Simulation summary

When the (101) face of sodium beryllium phosphide (NaBeP) in P4/nmm (t_film = 13.0 Å) is calculated with HSE06 hybrid DFT, the CBM depth below vacuum is 3.5 eV.

We ran HSE06 hybrid DFT on the (100) face of α-tin selenide (top layer Sn, then Se, from the bulk band edges) and found that its CBM depth below vacuum is 3.6 eV. Experimentally, it has a surface electron affinity of 4.03 eV (orthorhombic (GeS-type, Pnma), (100) face, photoemission plus optical absorption).

We ran DFT (PBEsol) on the (001) surface of LaVO4 in I41/a (11.9 Å film) and found that its CBM depth below vacuum is 3.9 eV.

When the (100) face of Cs2F6FeK double perovskite (top layer a half layer of Cs, then F, from the bulk band edges) is calculated with HSE06 hybrid DFT, the CBM depth below vacuum is 1.4 eV.

When the (110) surface of Cs3CoCl5 in I4/mcm (ending in Cs over 2 Cl, from the bulk band edges) is calculated with r2SCAN+U+rVV10, the CBM depth below vacuum is 2.5 eV.

When a nanosheet of thallium zirconium bromide (Tl2ZrBr6) in R-3 (2 monolayers) is calculated with r2SCAN+rVV10, the CBM depth below vacuum is 4.0 eV.

When the (10-11) face of GaO3Si in P-31m (t_film = 10.1 Å) is calculated with HSEsol, the CBM depth below vacuum is 3.2 eV.

We ran HSE06 hybrid DFT on the (100) face of intermetallic Ba2CdBi2 in Cmc2_1 (t_film = 10.0 Å) and found that its CBM depth below vacuum is 3.0 eV.

When the (11-2) surface of C7H7LaN2O8 in P-1 (ending in H (out of H2O2) over HO (out of H2O), H (out of H2O), H, HO2 (out of H2O2) and H, from the bulk band edges) is calculated with r2SCAN+rVV10, the CBM depth below vacuum is 3.6 eV.

We ran r2SCAN+U on the (011) surface of Ag2NiGaF7 in Imma (ending in F over 2 F, Ni2Ga (out of AgNi2Ga) and 2 F, from the bulk band edges) and found that its CBM depth below vacuum is 4.6 eV.

We ran r2SCAN meta-GGA on the (11-1) surface of BaAl2Si2O8 in C2/c (ending in AlSi over 2 O, from the bulk band edges) and found that its CBM depth below vacuum is 1.2 eV.

We ran HSE06 hybrid DFT on the (10-1) face of silver rhodium fluoride (AgRhF6) in P-1 (top layer F, then 2 F, from the bulk band edges) and found that its CBM depth below vacuum is 7.3 eV.

We ran HSE06 hybrid DFT on the (010) face of Mg2SiO4 (magnesium orthosilicate) in Fddd (t_film = 11.6 Å) and found that its CBM depth below vacuum is 3.0 eV.

We ran r2SCAN+rVV10 on the (11-20) face of Al3GaN2P2 in P3m1 (t_film = 5.2 Å) and found that its CBM depth below vacuum is 4.0 eV.

When a nanosheet of GeSe6Sn2 in C2/m (thickness 1 layer) is calculated with rev-vdW-DF2, the CBM depth below vacuum is 5.7 eV.

When the (100) face of thallium mercury tin telluride (Tl2HgSnTe4) in I-42m (t_film = 8.4 Å) is calculated with HSE06 hybrid DFT, the CBM depth below vacuum is 4.1 eV.

We ran HSE06 hybrid DFT on the (100) face of Ag3PSe4 in Pmn2_1 (t_film = 15.7 Å) and found that its CBM depth below vacuum is 4.0 eV.

We ran HSE06 hybrid DFT on the (01-12) face of gallium rhodium fluoride (GaRhF6) in R-3 (top layer F, then 2 F, from the bulk band edges) and found that its CBM depth below vacuum is 6.3 eV.

We ran r2SCAN+rVV10 on the (110) surface of Pb9O4Br10 in P4/n (ending in half a plane of Br over Br and Pb, from the bulk band edges) and found that its CBM depth below vacuum is 3.5 eV.

When the (11-20) face of glaserite-type Cs3Mo2NaO8 (top layer 2 O, then Cs3NaMo2O4, from the bulk band edges) is calculated with HSE06 hybrid DFT, the CBM depth below vacuum is 1.6 eV.

When the (31-1) face of indium vanadium fluoride (InVF4) in C2/c (top layer F, then F and F, from the bulk band edges) is calculated with r2SCAN+U, the CBM depth below vacuum is 4.1 eV.

When the (11-20) face of strontium platinum nickel oxide (Sr2PtNiO6) in R-3 (t_film = 5.6 Å) is calculated with r2SCAN meta-GGA, the CBM depth below vacuum is 4.9 eV.

When the (10-11) face of scandium chromium nitride (ScCrN2) in R-3m (top layer a half layer of Cr, then N, from the bulk band edges) is calculated with r2SCAN meta-GGA, the CBM depth below vacuum is 2.8 eV.